First-principles data

Experimentally, Sc2O3 (Ia-3) has a highest zone-centre phonon of 669 cm⁻¹ (powder, Raman). Calculations on rhombohedral Sc$_{2}$O$_{3}$ (R$\bar{3}$c, #167) with PBEsol (remark: without LO-TO splitting) yield a highest phonon wavenumber at q = 0 (without LO–TO splitting) of 638 1/cm. Calculations on tetragonal Sb$_{3}$Al$_{2}$N$_{5}$ (I$\bar{4}$m2, #119) with PBEsol (remark: without LO-TO splitting) yield a highest phonon wavenumber at q = 0 (without LO–TO splitting) of 692 1/cm. With PET-OMat-S+D3(BJ) (machine-learned potential), we obtain for C4H3N3 (Pc) (at 6 GPa) (remark: without LO-TO splitting) a highest phonon wavenumber at q = 0 (without LO–TO splitting) of 3226 1/cm. Calculations on Sr2Zn3F10 (C2/m) with r²SCAN (remark: has imaginary modes; without LO-TO splitting) yield a highest phonon wavenumber at q = 0 (without LO–TO splitting) of 533 1/cm. With PBEsol, we obtain for monoclinic V$_{10}$Os (C2/m, #12) (remark: without LO-TO splitting) a highest phonon wavenumber at q = 0 (without LO–TO splitting) of 291 1/cm. Calculations on TaNbVO6 (P-31c) with r²SCAN+U (remark: without LO-TO splitting) yield a highest phonon wavenumber at q = 0 (without LO–TO splitting) of 817 1/cm. With r²SCAN, we obtain for C15 ZrMo$_{2}$ (remark: without LO-TO splitting) a highest phonon wavenumber at q = 0 (without LO–TO splitting) of 320 1/cm. Calculations on W2Hf2C3 (C2/m) with PET-OMat-S (machine-learned potential) (remark: without LO-TO splitting) yield a highest phonon wavenumber at q = 0 (without LO–TO splitting) of 741 1/cm.